How well do first-principles methods describe h-ZrRuAs?

Lattice constant c: calculated: r2SCAN 3.921 Å; PBEsol 3.89 Å | lab: 3.891 Å
Lattice constant a: calculated: r2SCAN 6.599 Å; PBEsol 6.558 Å | lab: 6.586 Å
Superconducting temperature: calculated: isotropic Eliashberg theory in PBEsol 14.5 K | lab: 8 K (Fe2P type)